Task: estimate the PBEsol+DMFT result for L12 CrNi3 [Pm-3m] (+2% uniaxial strain along [001], other dimensions held).
Answer: largest paramagnetic-state d-shell local moment at long times 2.875 Bohr magnetons and max. instantaneous d moment 3.321 Bohr magnetons

Measurements on Sn3MgCs2Se8 (P212121) find a = 7.905, b = 12.766, c = 18.474 Å (293 K, diffraction, on the paper's own axes).
Q: What does optB86b-vdW give for Sn$_{3}$MgCs$_{2}$Se$_{8}$ [#19]?
A: The cell parameter a is 7.918 Å, the lattice parameter b is 12.600 Å and the c-axis length is 18.582 Å.